LiZnF3 (space group Pm-3m) was studied in DFT-PBE, where its effective mass of electrons equals 0.51 m_0.
Within AM05, half-Heusler GeHfPt (space group F-43m, #216) is found to have an effective mass of electrons of 1.01 m_0.
Within DFT-r2SCAN, Li2PbGeS4 (space group I-42m) is found to have an effective mass of electrons of 0.47 m_0.
Within DFT-PBE, InB3N4 (space group P-43m) (+1.5% biaxial strain in the (001) plane, other dimensions held) is found to have an effective mass of electrons of 0.91 m_0.
Within DFT (LDA), alpha-B is found to have an effective mass of electrons of 1.84 m_0. When B (β-rhombohedral, R-3m) is measured, the electron mass is 4.5 m_e.
Within DFT-PBEsol, zinc-blende BP (uniaxially strained by +0.8% along [001]) is found to have an effective mass of electrons of 0.31 m_0. In experiments on unstrained BP (zincblende, F-43m), the electron mass is 0.67 m_e (300 K).
Within DFT-r2SCAN, cubic perovskite CsF3Pb (uniaxially strained by +1.5% along [001]) is found to have an effective mass of electrons of 0.45 m_0.
O3PbTi (space group P4mm, #99) (at a pressure of 4 GPa) was studied in DFT-PBEsol (remark: doubtful), where its effective mass of electrons equals 0.70 m_0.
Within DFT-r2SCAN, InNbO6Sr2 (space group Fm-3m, #225) (remark: doubtful) is found to have an effective mass of electrons of 2.63 m_0.
Within DFT-PBEsol, hexagonal Na3Sb (+2% biaxial strain in (0001), no Poisson relaxation) is found to have an effective mass of electrons of 0.06 m_0.
Within mBJ, antifluorite Li2Te (uniaxially strained by +1.2% along [111]) is found to have an effective mass of electrons of 0.39 m_0.
ordered Mg0.5Zn0.5O (space group P-4m2, #115) (+2% biaxial strain in (100), no Poisson relaxation) was studied in SCAN, where its effective mass of electrons equals 0.28 m_0.
Within rev-vdW-DF2, hexagonal BN (+1.12% shear deformation between [11-20] and [1-100]) is found to have an effective mass of electrons of 0.53 m_0.
Na2O3Sn2 (space group Pmn21, #31) was studied in DFT-r2SCAN, where its effective mass of electrons equals 0.61 m_0.
O3-NaO2Rh was studied in DFT-PBE (remark: doubtful), where its effective mass of electrons equals 0.87 m_0.
BrK3O (space group Pm-3m, #221) (lattice parameters set to K3AuO values) was studied in GLLB-SC, where its effective mass of electrons equals 0.48 m_0.
Within PBE+D3(BJ), ordered GaP0.5As0.5 (space group Cm, #8) is found to have an effective mass of electrons of 0.06 m_0.
IIn (space group Cmcm, #63) (at a pressure of 2 GPa) was studied in DFT (LDA), where its effective mass of electrons equals 0.14 m_0.
Within r2SCAN+rVV10, ordered Hg1.5Cd0.5AsI (space group Pmc21, #26) is found to have an effective mass of electrons of 0.16 m_0.
Within DFT-PBEsol, antifluorite Li2S (space group Fm-3m) (+2.4% biaxial strain in the (111) plane) is found to have an effective mass of electrons of 0.40 m_0.
AlCdGaS4 (space group I-4, #82) was studied in DFT-PBEsol, where its effective mass of electrons equals 0.23 m_0.
ordered Ga0.5Al0.5N (space group P3m1, #156) (+1% (11-20) biaxial strain) was studied in DFT-PBEsol, where its effective mass of electrons equals 0.23 m_0.
KPSn (space group P63mc, #186) was studied in rev-vdW-DF2, where its effective mass of electrons equals 0.13 m_0.
1T-S2Sn was studied in r2SCAN+D3(BJ), where its effective mass of electrons equals 0.43 m_0.
ClNa was studied in DFT-PBE, where its effective mass of electrons equals 0.40 m_0.
antifluorite Rb2S (space group Fm-3m, #225) (at a pressure of 2 GPa) was studied in DFT (LDA), where its effective mass of electrons equals 0.32 m_0.
CuAu-ordered InGaP2 (space group P-4m2) (+2% biaxial strain in the (001) plane) was studied in rSCAN, where its effective mass of electrons equals 0.10 m_0. When InGaP2 (alloy, F-43m) is measured, the electron mass is 0.092 m_e (film, optically detected cyclotron resonance).
Within DFT-r2SCAN, Zn4B6O13 (space group I-43m) is found to have an effective mass of electrons of 0.66 m_0.
Within DFT-r2SCAN, ZnInPS (space group R3m) is found to have an effective mass of electrons of 0.16 m_0.
AlIn2Sb3 (space group Imm2, #44) was studied in revTPSS, where its effective mass of electrons equals 0.03 m_0.
Within DFT (LDA), InNaS2 (space group R-3m, #166) is found to have an effective mass of electrons of 0.39 m_0.
Within DFT-PBEsol, CdZnSeTe (space group R3m) is found to have an effective mass of electrons of 0.07 m_0.